Os2MnSi in Fm-3m | r2SCAN meta-GGA | largest atomic magnetic moment 3.13 μB | saturation magnetic polarisation J_s 0.00 T | magnitude of the spin polarisation P at the Fermi energy 0.0 % | ferromagnetic stabilization energy relative to the lowest competing magnetic order -42 meV per magnetic atom
Sn4MgLi in Pmmm, #47 | r2SCAN meta-GGA | V/N 24.2 Å³ per atom
alpha-beryllium monoxide | PBE+D3(BJ) | V/N 6.8 Å³ per atom; vs lab value: volume = 6.90 Å³/atom (diffraction)
MnAgF3 in R-3c, #167, start: HSE06 | spin-polarised G₀W₀@HSE06 (with PBE+U's spin-orbit coupling added) | SOC-corrected G₀W₀ bandgap (HSE06 starting point) 4.79 eV | CBM spin splitting (G0W0+SOC, HSE06 starting point) 0.00 eV
rock-salt carborundum in Fm-3m, #225 | r2SCAN meta-GGA | calculated energy band gap 0.00 eV; vs lab value: SiC (hexagonal, c = 1.5117 nm, P63mc): band gap = 2.86 eV (300 K)
Ti3SnC2 MAX phase in P63/mmc | r2SCAN meta-GGA | E_form -0.89 eV/atom
TaO5As in Cc, #9 | r2SCAN meta-GGA | E_form -2.21 eV/atom
PdZrSi in F-43m, #216 | PET-OMAD-S (machine-learned potential) | V/N 18.3 Å³ per atom
CeOF2 in Pna21, #33 | r2SCAN meta-GGA | theoretical density 6.16 g/cm3 | energy above the convex hull of competing phases 51 meV per atom | atomization energy per atom 5.98 eV/atom
titanium disilicide (TiSi2) in I4/mmm, #139 | PET-OMAD-S (machine-learned potential) | total energy with respect to the Fddd structure 196.6 meV per atom
IrCsO4 in Pnma, #62 | r2SCAN meta-GGA | magnetic moment 0.00 μB/atom
MgGeN2 in R3m, +2.4% biaxial strain in the (0001) plane | DFT (PBE) | energy relative to the unstrained structure 12.57 meV per atom | mean biaxial stress (tension positive) 6.732 GPa
K2TiO2S in C2/c | HSE06 hybrid DFT (remark: without LO-TO splitting) | ω_max(Γ) 713 1/cm
Nb2LiS4 in P-3m1, #164 | DFT (PBEsol) | logarithmic average phonon frequency ω_log 23.8 meV | defect-free London length λ_L 93 nm | superconducting coherence length in the clean limit 206 nm | Fermi-surface variation of the superconducting energy gap Δ 32 % | λ⟨ω²⟩ 374 meV²
NiYSi in P-6m2, #187 | r2SCAN meta-GGA | E_form -0.81 eV/atom
MoSeTe in P-6m2, #187, shear strain of +5.4% between the [11-20] and [1-100] directions | HSE06@PBE | calculated energy band gap 0.74 eV